Crystal  Space group  Case  experiment  Theory  Remark  Result
Sr₄P  Fdd2  -  -  r2SCAN+rVV10  -  mean atomic volume 45.2 Å³/atom
molybdenum monophosphide (MoP)  P6̄m2  +0.8% uniaxial strain along [1-100]  unstrained MoP (P-6m2): volume 14.35 Å³/atom (diffraction)  OFR2  -  mean atomic volume 14.4 Å³/atom
Ba3ScU2O9  Cm  -  -  r2SCAN+U  -  net spin moment with SOC 2.84 μB per formula unit
Zn₃Pb₃Te₄Se₂  P1  -  -  DFT-LDA  doubtful: it includes the strain energy of another functional's geometry  energy of mixing ΔE_mix (reference states: PbZnSe₂ and PbZnTe₂, both in space group R3m) 3.970 meV/atom
IrMo₅  Cmmm  -  -  GGA-PBEsol  -  minimum optical phonon frequency ω_min at the Γ point (imaginary modes negative) 91.74 cm-1
Al₄CON₂  I4̄2m  holes  -  r2SCAN+SOC  -  absolute Seebeck coefficient S(T = 600 K) at doping level N = 1e+18 cm⁻³ 689 μV K⁻¹; absolute Seebeck coefficient S(T = 600 K) at doping level N = 1e+19 cm⁻³ 491 μV K⁻¹; absolute Seebeck coefficient S(T = 600 K) at doping level N = 1e+20 cm⁻³ 296 μV K⁻¹; absolute Seebeck coefficient S(T = 600 K) at doping level N = 1e+21 cm⁻³ 122 μV K⁻¹
Al₅P₂Sb₃  Imm2  -  -  GGA-PBEsol  -  mean atomic volume 25.3 Å³/atom
chalcopyrite MgSnAs2  I-42d  -  -  r2SCAN+rVV10  -  electron effective mass 0.10 mₑ
GeSiS₄  I4̄  -  -  r²SCAN  signs depend on the cell's orientation  linear EO (Pockels) coefficient r63 -3.63 pm/V; linear EO (Pockels) coefficient r41 -3.54 pm/V; linear EO (Pockels) coefficient r13 1.48 pm/V; linear EO (Pockels) coefficient r51 0.96 pm/V
NiTaB₂  Pnma  dilute-limit Cu incorporation  -  r²SCAN  it replaces Ni; with a chemical potential of -0.46 eV for the replaced atom  heat of solution with respect to the pure elemental solute 0.50 eV
cubic antiperovskite BiCa₃N  -  holes  -  HSE06+SOC  -  absolute Seebeck coefficient S(T = 900 K) at doping level N = 1e+18 cm⁻³ 328 μV K⁻¹; absolute Seebeck coefficient S(T = 900 K) at doping level N = 1e+19 cm⁻³ 274 μV K⁻¹; absolute Seebeck coefficient S(T = 900 K) at doping level N = 1e+20 cm⁻³ 118 μV K⁻¹
Zn₄BeSeTe₄  Imm2  +1.5% biaxial strain in the (100) plane, other dimensions held  -  GGA-PBEsol  doubtful  orientationally averaged electronic relative permittivity εr,∞ 8.519; zero-frequency electronic refractive index (directional average) 2.919